compound, symmetry, system, observed, theory, remark, result
CaMn₃O₆, #146, -, CaMn3O6 (P21/c): volume = 10.85 Å³/atom (diffraction), r²SCAN+U, -, volume 10.8 Å³/atom
ε-NTa, #189, applied [112̄0]–[11̄00] shear of +1.5%, -, PBEsol, -, mean NN distance 2.074 Å; minimum first-shell distance around Ta 2.032 Å; longest Ta–X distance (X = first-shell neighbor) 2.158 Å
BCoCr, #62, NSP calculation, -, r²SCAN, -, computed VBM–CBM gap 0.00 eV
Li3Ni2O5, C2, -, -, r²SCAN+U, the magnetic order is undecided, net magnetization 0.00 μ_B/atom
B₆NiV₂, #191, -, -, r²SCAN, -, largest atom-resolved magnetic moment 0.44 μ_B; magnetisation μ_0M 0.00 T; modulus of the electron spin polarization P(E_F) 0.0 %; energy by which FM order is favored over the best competing order -4 meV per magnetic atom
PbCl2-type BaCl₂, -, -, "density = 3.9 g/cm³ (298 K), cohesive energy = 1282 kJ/mol, or 4.429 eV per atom (298 K, enthalpy of atomisation at 298.15 K)", r²SCAN, -, crystal density 3.89 g/cm³; energy above the convex hull of competing phases -2876 meV/atom; cohesive energy per atom 4.49 eV atom⁻¹
BaO₆SrZr₂, #26, -, -, r²SCAN, -, volume 14.4 Å³/atom
CsCl-type AlRh, -, -, -, PBEsol, -, bulk modulus K 213 GPa